DFT results

MgZrNi [Cmcm, No. 63] by DFT-r2SCAN => unscreened plasma energy of free electrons 3.83 eV, least unscreened plasma energy over polarisations 2.81 eV, lowest plasmon 14.00 eV, plasmonic quality −ε1/ε2 at 633 nm 0.36, sunlight absorbed by an opaque piece 40 %, daylight through a 10 nm film 26 %
F-43m AlP(100) on P42/nmc ZrO2(001) by r2SCAN+rVV10 with HSE06 band edges => valence offset (film less substrate) 3.07 eV, conduction offset (film less substrate) -0.36 eV
LaIr [Cmcm] by DFT-r2SCAN => formation energy -0.74 eV/atom
fergusonite lutetium niobate [C2/c, No. 15], keeping the DyNbO4 lattice by DFT-PBEsol => hole mass (harmonic mean over directions) 1.726 m_e, shear modulus (Hill average) 62.24 GPa, Young's modulus (Hill average) 162.2 GPa, Poisson's ratio (Hill average) 0.303, longitudinal speed of sound in a polycrystal 5.391 km/s
Pt5Cu5B2 [F-43m, No. 216] by DFT-r2SCAN => computed band gap 0.00 eV
SrMgSF2 [P4mm, No. 99] by DFT-r2SCAN => largest shear thickness coupling k2 26.7 %, largest clamped film e31f 1.39 C/m², largest harvesting figure 19.6 GPa
Mg4Se2I3Br [Cm, No. 8] by evGW0@r2SCAN => computed band gap 4.32 eV
NaCaI3 [R-3, No. 148] by DFT-r2SCAN => volume 39.7 Å³/atom
SrNi2Sb2 [P4/nmm] by DFT-r2SCAN => states at Fermi level with spin-orbit coupling 0.61 per eV per atom
SrZn2SnGe [I4mm, No. 107] by DFT-r2SCAN => quadrupole coupling size (Ge) 33.3 MHz, highest NQR line (Ge) 5.54 MHz
La2Ge2S [R-3m, No. 166] by PET-OMAD-S (machine-learned potential) => shear modulus (Hill average) 16.44 GPa, Young's modulus (Hill average) 45.92 GPa, elastic constant C11 96.15 GPa, elastic constant C12 71.08 GPa, elastic constant C13 58.92 GPa, elastic constant C33 96.53 GPa
C15H18N4 [P-1] by r2SCAN+rVV10 => formation energy -0.05 eV/atom
LiAl3SnSb2 [Imm2, No. 44] by DFT-r2SCAN => volume 26.3 Å³/atom
B20 CoSi [P213], +1.5% uniaxial strain along [111] by vdW-DF2 (remark: without LO-TO splitting) => highest zone-center phonon 389 cm-1 [measured: unstrained CoSi (P213): highest zone-centre phonon 420 cm⁻¹ (single crystal, infrared reflectivity)]
LaGdO2Cl2 [P4mm, No. 99] by r2SCAN shifted to the HSE06 gap => refractive index at long wavelengths 1.97, electronic permittivity 3.89, refractive index at 589 nm 2.00, birefringence at long wavelengths 0.034, birefringence at 589 nm 0.036, Abbe number 45
Sc11Ir4Sn9 [Cmmm, No. 65] by DFT-r2SCAN => states at the Fermi level 0.45 per eV per atom